Computed values

In the lab, SnSb (Fm-3m) shows a volume of 28.79 Å³/atom (diffraction).
Task: estimate the PBE+rVV10L result for rock-salt tin antimonide (No. 225).
Answer: atomic volume 29.1 Å3/atom

Q: What does DFT (r2SCAN) give for CdCl2HgP (No. 12)?
A: The bulk modulus B_0 is 47 GPa.

Q: What does rev-vdW-DF2 give for RhMg (Pm-3m) (on the lattice of RhAl) (remark: doubtful)?
A: The density of states N(E) averaged over approximately E_F ± 0.2 eV is 0.512 states/eV per atom and the avg. Fermi velocity v_F is 6.937 10⁵ m/s.

Q: What does r2SCAN+rVV10 give for Na4O3Sn (No. 9)?
A: The mass density is 3.30 g/cm3, the energy above the convex hull of competing phases is -23 meV per atom and the E_coh is 3.63 eV per atom.

Task: estimate the rev-vdW-DF2 result for GeMoCSn (R3m) (on the lattice of GeVCSn).
Answer: density of states N(E) averaged over approximately E_F ± 0.2 eV 0.875 states/eV per atom and avg. Fermi velocity v_F 3.788 10⁵ m/s

Q: What does DFT (PBEsol) give for a (110) slab of LiAlH4 (LAH) (No. 215) (8.5 Å thick film)?
A: The theoretical bandgap is 3.48 eV.

Q: What does rev-vdW-DF2 give for F3LiPb (No. 148)?
A: The mass density is 6.46 g/cm3.

Q: What does r2SCAN+U give for NiO3Tc (No. 155)?
A: The magnetic polarization J is 0.00 T and the energy of the lowest non-ferromagnetic order relative to the ferromagnetic state is -158.5 meV per magnetic atom.

Task: estimate the r2SCAN+rVV10 result for BeC2N3Te (No. 12).
Answer: mass density 3.17 g/cm3, energy above the convex hull of competing phases 432 meV per atom, E_coh 5.12 eV per atom and DOS at E_F 0.09 per eV per atom

Q: What does DFT (r2SCAN) give for SrPbO3 (strontium plumbate) (No. 221)?
A: The net spin moment is 0.00 Bohr magnetons per atom.

Q: What does DFT (r2SCAN) give for AcPaO4 (Fd-3m)?
A: The net spin moment is 0.00 Bohr magnetons per atom.

Measurements on CdTe (zincblende, F-43m) at ambient pressure find a hole mass of 0.66 m_e.
Task: estimate the DFT (PBEsol) result for CdTe (cadmium telluride) (2 GPa).
Answer: hole eff. mass (directional harmonic avg.) 0.150 m_0

Q: What does DFT (r2SCAN) give for Ga3Ir2 (No. 164)?
A: The formation energy from the elements is -0.42 eV per atom.

Task: estimate the DFT (LDA) result for GaAlSb2 (R-3m).
Answer: lowest Γ-point phonon frequency excluding acoustic modes (imaginary reported as negative) 79.40 cm^-1

Q: What does DFT (PBE) give for CuAl2 (copper dialuminide) (No. 123)?
A: The density of states N(E) averaged over approximately E_F ± 0.2 eV is 0.292 states/eV per atom.

Q: What does r2SCAN+rVV10 give for Y2Ni2In (Cmmm)?
A: The atomic volume is 20.1 Å3/atom.